[DFT (r2SCAN)] YFe2B2C in I4/mmm: net magnetic moment = 0.00 μB/atom
[DFT (LDA)] ZrTaNi2Ge4 in P4mm: density of states within about 0.2 eV of the Fermi level = 0.764 states/eV per atom
[r2SCAN shifted to the HSE06 gap] Ba2SrWO6 in C2/m: refractive index at 589 nm (along b) = 2.07, refractive index at 589 nm (at 14° from a) = 2.08, refractive index at 589 nm (at 21° from c) = 2.09
[DFT (r2SCAN)] PtAg5 in P4/mmm: shear modulus = 35.4 GPa, Young's modulus = 96.8 GPa, Poisson ratio = 0.37, density = 12.1 g/cm³, hydrostatic bulk modulus = 122 GPa, universal anisotropy index = 1.2
[DFT (r2SCAN)] PbY2O5 in Pbam: energy above hull = 25 meV/atom, cohesive energy = 5.94 eV/atom, density = 7.77 g/cm³, formation energy with spin-orbit coupling = -2.749 eV/atom
[DFT (r2SCAN)] (01-18) Rb2YScS4 surface in R-3m: surface energy = 0.34 J/m2
[r2SCAN with HSE06 band edges] CsNa8B21O36 in I-4, Mg substitutional on Na (Mg_Na), Wyckoff position 8g (0.1, 0.39, 0.95) (remark: further charges may be stable): zero phonon line (hole capture at charge 0) = 5.08 eV, relaxation energy (hole capture at charge 0) = 2.61 eV, mean phonon energy (hole capture at charge 0) = 102 meV, lower bound on the Huang Rhys factor (hole capture at charge 0) = 25.5, classical barrier to nonradiative capture (hole capture at charge 0) = 0.59 eV, emission peak if radiative (hole capture at charge 0) = 2.47 eV
[r2SCAN+rVV10] magnesium chloroaluminate in C2/c: vibrational free energy (50 K) = 40 meV/atom, vibrational free energy (100 K) = 35 meV/atom, vibrational free energy (200 K) = 16 meV/atom, vibrational free energy (298 K) = -12 meV/atom, vibrational free energy (600 K) = -141 meV/atom, vibrational free energy (1000 K) = -369 meV/atom
[DFT (r2SCAN)] Ba3Ga2 in C2/c: shear modulus = 8.0 GPa, Young's modulus = 21.4 GPa, Poisson ratio = 0.34, density = 4.96 g/cm³, hydrostatic bulk modulus = 21.7 GPa, universal anisotropy index = 6.2
[DFT (r2SCAN)] Ir7Pb in Fm-3m: shear modulus (Hill average) = 168.9 GPa, Young's modulus (Hill average) = 429.6 GPa, elastic constant C11 = 484.6 GPa, elastic constant C12 = 227.9 GPa, elastic constant C44 = 203.0 GPa, Poisson's ratio (Hill average) = 0.272
[DFT (r2SCAN)] Ag3Ga2Sn in Cmcm: states at Fermi level with spin-orbit coupling = 0.34 per eV per atom
[DFT (r2SCAN)] MnRh6Zn in P4/mmm: mean Bader charge (Mn) = 0.92 e, mean Bader charge (Rh) = -0.24 e, mean Bader charge (Zn) = 0.55 e
[r2SCAN+U shifted to the HSE06 gap] Ag3MnF7 in Cm: onset of direct absorption at 10 per μm = 1.10 eV, efficiency of an ideal solar cell 0.5 μm thick by direct absorption = 30.1 %
[DFT (r2SCAN)] Zn4B6O13 in I-43m: volume = 9.0 Å³/atom; vs experimental value: volume = 9.07 Å³/atom (140 K, diffraction)
[r2SCAN+rVV10] C6H18Cl2N18NiO4 in P3: magnetisation = 0.053 T
[hybrid DFT (HSE06)] RbCaVF6 in Imma: computed least direct gap = 3.63 eV
[r2SCAN+rVV10 shifted to the HSE06 gap] PaS4I in P2_1/m: refractive index at long wavelengths = 2.48, electronic permittivity = 6.17, refractive index at 589 nm = 2.89, birefringence at long wavelengths = 0.453, birefringence at 589 nm = 0.636, onset of direct absorption at 1 per μm = 2.11 eV
[hybrid DFT (HSE06)] FrFePO4·6H2O in Imm2: sizes of the largest moments within atomic spheres (Fe) = 3.52 μB
[DFT (r2SCAN)] P8Se11S in P1 (remark: doubtful: it includes the strain energy of another functional's geometry): formation energy = -0.08 eV/atom
[r2SCAN+rVV10] tantalum carbide (100)/LiPb(10-11): work of separation = 1.23 J/m², shortest distance across = 2.11 Å, contact potential = 0.799 eV
[DFT (r2SCAN)] Eu2Ge in Pnma: interband ε2 (0.5 eV) = 35, interband ε2 (0.75 eV) = 22, interband ε2 (1 eV) = 13, interband ε2 (1.25 eV) = 8.6, interband ε2 (1.5 eV) = 10, interband ε2 (2 eV) = 15
[r2SCAN+rVV10 with HSE06 band edges] tantalum disilicide (10-10)/zirconium triselenide (001) stack (remark: this method failed a lab check: a barrier's change between two metals on one substrate): electron barrier = 0.21 eV, hole barrier = 0.74 eV
[DFT (r2SCAN)] Tm2O2(CN2) in P-3m1: highest phonon frequency = 2240 cm-1, highest longitudinal phonon frequency at gamma = 2240 cm-1, mean phonon frequency = 460 cm-1, Debye temperature of the mean phonon frequency = 883 K, widest phonon gap = 718 cm-1, zero point energy = 85.6 meV/atom
[hybrid DFT (HSE06)] Ra2AmWO6 in Fm-3m: computed least direct gap = 0.34 eV
[DFT (r2SCAN)] Au2AlSn2 in Cmc2_1: interband ε2 (0.5 eV) = 74, interband ε2 (0.75 eV) = 45, interband ε2 (1 eV) = 34, interband ε2 (1.25 eV) = 44, interband ε2 (1.5 eV) = 37, interband ε2 (2 eV) = 22
[r2SCAN+rVV10] (110) MgHg2S3 surface in Cmc2_1, MgHgS2-terminated, with MgHgS2 beneath, from the bulk band edges: surface electron affinity = 4.93 eV
[r2SCAN+rVV10 with HSE06 band edges] CsYCdSe3 in Cmcm, Cs vacancy (V_Cs) (remark: further charges may be stable): unpaired electrons (charge 0) = 1, unpaired electrons (charge -1) = 0.00
[r2SCAN+rVV10 shifted to the HSE06 gap] W3MoTe8 in P-6m2: refractive index at long wavelengths = 3.80, electronic permittivity = 14.4, refractive index at 589 nm = 4.60, birefringence at long wavelengths = 0.755, birefringence at 589 nm = 1.106, onset of direct absorption at 1 per μm = 1.38 eV
[DFT (r2SCAN)] LaMg2ZnP3 in P6_3/mmc: electron density of states mass = 1.4 m_e, effective density of conduction states at 300 K = 4.2e+19 per cm³, distance to the next conduction band = 0.00 eV, hole mass = 0.60 m_e, hole density of states mass = 1.3 m_e, effective density of valence states at 300 K = 3.7e+19 per cm³
[r2SCAN+rVV10] C12H13NO in P2_1: energy above hull = 151 meV/atom, cohesive energy = 4.95 eV/atom, density = 1.34 g/cm³
[HSE06's gap, shifted by Allen-Heine-Cardona theory (r2SCAN) and a learned potential's expansion (of a structure that only it relaxed)] monticellite (calcium magnesium orthosilicate): band gap at 300 K, with r2SCAN's phonons = 5.67 eV
[r2SCAN+rVV10] Ba3Ag2S4 in C2/m: distance to the next valence band = 0.01 eV